| compound | symmetry | case | method | remark | result | experiment |
|---|---|---|---|---|---|---|
| Au(110)/InGa₃N₄(010) [wurtzite (11-20)] interface | - | - | r2SCAN+rVV10 | - | minimum atom–atom distance between film and substrate 2.18 Å; interface dipole potential 0.475 eV | - |
| Sr2Pd5In4 | Fmmm | - | DFT (r2SCAN) | - | single-crystal elastic constant C11 114 GPa; single-crystal elastic constant C12 47.3 GPa; single-crystal elastic constant C13 76.0 GPa; single-crystal elastic constant C22 91.6 GPa; single-crystal elastic constant C23 57.9 GPa; single-crystal elastic constant C33 154 GPa | - |
| cubic PdAl₂ | Fm3̄m, No. 225 | - | hybrid DFT (HSE06) | - | average volume per atom 17.1 Å³ per atom | - |
| trigonal TiSi₃NbC₅ | P3m1, No. 156 | [0001] axis strained uniaxially by -0.5% | GAM | - | average DOS within approximately ±0.2 eV of the Fermi level 0.304 states/eV per atom; energy difference ΔE with respect to the unstrained lattice 0.391 meV atom⁻¹; applied uniaxial stress (σ > 0 for tension) -1.692 GPa | - |
| NaMgF3 | Pnma | - | BLYP | - | bulk modulus 66 GPa | bulk modulus = 75.6 GPa (single crystal, Brillouin scattering) |
| monoclinic Ag₂GeF₈ | C2/m, No. 12 | - | r2SCAN+rVV10 | - | average Ag Bader charge 1.33 e; average Ge Bader charge 2.81 e; average F Bader charge -0.68 e | - |
| tetragonal Ni₂MnGa | I4/mmm, No. 139 | - | DFT (r2SCAN) | - | volume-normalised absorption cross-section of a small spherical particle in water over 400–700 nm 20 μm²/μm³; volume-normalised absorption cross-section of a small spherical particle in water over 700–1350 nm 7.7 μm²/μm³ | - |
| orthorhombic iridium(III) sulfide (Ir₂S₃) | Pbcn, No. 60 | - | DFT (r2SCAN) | - | Frohlich coupling strength for holes 0.085; hole polaron binding energy 2.9 meV; m_pol (holes) 0.89 m_e; effective LO phonon energy ħω_LO 34 meV | - |
| tetragonal MgCdHgS₃ | P4̄m2, No. 115 | - | DFT (r2SCAN) | - | lowest Γ-point phonon frequency excluding acoustic modes (imaginary reported as negative) 22.62 cm^-1; direction-averaged lattice contribution to the thermal conductivity at room temperature 2.149 W/(m·K); in-plane (⊥ c) lattice thermal conductivity at room temperature 2.855 W/(m·K); c-axis κ_lat at room temperature 0.737 W/(m·K); mean phonon thermal conductivity κ_ph at room temperature, excluding phonon-isotope scattering 2.195 W/(m·K) | - |
| Pb2TeSe | R-3m | - | r2SCAN+rVV10 | - | modulus of rigidity 29 GPa; E 72 GPa | - |
| triclinic strontium germanate (SrGeO₃) | P1̄, No. 2 | native oxygen interstitial, growth conditions most conducive to defect formation | r2SCAN with HSE06 band edges | - | defect formation energy of the +1 charge state for E_F at the valence band edge 0.97 eV; defect formation energy of the 0 charge state for E_F at the valence band edge 2.14 eV; defect formation energy of the -1 charge state for E_F at the valence band edge 5.14 eV; defect formation energy of the -2 charge state for E_F at the valence band edge 7.42 eV | - |
| tetragonal Cu₂AuSnSe₄ | I4̄2m, No. 121 | - | DFT (r2SCAN) | - | N(E_F) with SOC 0.51 per eV per atom | - |
| rhombohedral FeSiP₃O₁₁ | R3̄c, No. 167 | - | r2SCAN+U | - | one-dimensional rms displacement of Fe atoms at 0 K 0.040 Å; one-dimensional rms displacement of Si atoms at 0 K 0.042 Å; one-dimensional rms displacement of P atoms at 0 K 0.041 Å; one-dimensional rms displacement of O atoms at 0 K 0.059 Å | - |
| trigonal RbNaTeBr₆ | P312, No. 149 | - | DFT (r2SCAN) | - | ΔE_f -1.20 eV per atom | - |
| orthorhombic K₂Hf₂O₅ | Pnna, No. 52 | absolute temperature 300 K | DFT (r2SCAN) | - | lattice thermal conductivity κ_L in the a direction 1.9 W/(m·K); LTC along the b-axis 1.9 W/(m·K); κ_L,c 1.6 W/(m·K) | - |
| monoclinic LuInNb₂O₈ | Cm, No. 8 | - | DFT (r2SCAN) | - | lowest Γ-point phonon frequency excluding acoustic modes (imaginary reported as negative) 62.42 cm^-1; average high-frequency dielectric constant 4.124; orientationally averaged refractive index in the long-wavelength limit 2.031 | - |
| tetragonal MgZrN₂ | I4₁/amd, No. 141 | - | LAK | - | calculated minimum vertical band gap 1.232 eV | - |
| tetragonal ZrPd₄As₂ | P4₂/mnm, No. 136 | - | DFT (r2SCAN) | - | average volume per atom 16.5 Å³ per atom | - |
| tetragonal CrPt₉Sn₂ | P4/mmm, No. 123 | - | DFT (r2SCAN) | - | N(E_F) 0.94 per eV per atom | - |
| HfW4Si3C8 | P3m1 | - | vdW-DF3-opt1 | - | average DOS within approximately ±0.4 eV of the Fermi level 0.442 states/eV per atom | - |
| orthorhombic gold diantimonide (AuSb₂) | Pnnm, No. 58 | - | r2SCAN+rVV10 | - | spectral width of the hyperbolic regime 0.00 eV; mean imaginary dielectric constant ε₂ due to interband transitions at wavelengths of 800 to 2500 nm 28 | - |
| rhombohedral Y₂ScAlO₆ (112̄0) | R3̄, No. 148 | 8.2 Å thick | hybrid DFT (HSE06) | - | E_vac − E_VBM 7.00 eV | - |
| CrNi6P | P4/mmm | - | DFT (r2SCAN) | - | ΔE_f -0.13 eV per atom | - |
| hexagonal BaAcAg₄ | P6/mmm, No. 191 | - | DFT (r2SCAN) | - | volume-normalised absorption cross-section of a small spherical particle in water over 400–700 nm 37 μm²/μm³; volume-normalised absorption cross-section of a small spherical particle in water over 700–1350 nm 5.5 μm²/μm³ | - |
| cubic Ta₄Fe₅Sb₄ | P4̄3m, No. 215 | - | DFT (r2SCAN) | - | average volume per atom 16.4 Å³ per atom | - |
| monoclinic Cs₂GeSe₂S | C2/m, No. 12 | - | r2SCAN+rVV10 | - | electron effective mass at 13° from [101] 1.4 m_e; electron effective mass at 9° from [101̄] 2.7 m_e; m_e* along b 4.3 m_e | - |
| monoclinic Sc₄Pt₂Ga₅ | P2/m, No. 10 | - | DFT (r2SCAN) | - | 4p-projected electron count per Ga site in the occupied bands 2.3; mean energy of the filled gallium 4p states measured from the Fermi level -2.91 eV | - |
| monoclinic Li₂Cd₅O₅ | C2/m, No. 12 | - | Boltzmann equation in r2SCAN | - | off-diagonal fraction κ_OD/κ_L at room temperature (BTE, r2SCAN) 12.73 %; mean fractional phonon linewidth at room temperature from r²SCAN Boltzmann transport calculations 5.60 % | - |
| monoclinic Rb₂GeB₄O₉ | P2₁, No. 4 | - | hybrid DFT (HSE06) | - | calculated smallest valence-to-conduction band separation at the same k-point 6.03 eV; calculated E_g^SOC 6.03 eV | - |
| monoclinic Ag₂In₂Se₃S | C2, No. 5 | indium antisite on the silver site | hybrid DFT (HSE06) | further charges may be stable | (2+/+) CTL above the VBM 1.11 eV; (2+/+) CTL below the CBM 0.05 eV; (+/0) CTL above the VBM 1.15 eV; (+/0) CTL below the CBM 0.01 eV | - |
| hexagonal Dy₃CuGeSe₇ | P6₃, No. 173 | copper monovacancy | r2SCAN with HSE06 band edges | further charges may be stable; 4f levels left out | (0/-) CTL above the VBM 0.23 eV; (0/-) CTL below the CBM 1.81 eV | - |
| LiFeTi2O6 | R3 | - | Hartree-Fock | not the ground state | average volume per atom 10.2 Å³ per atom | - |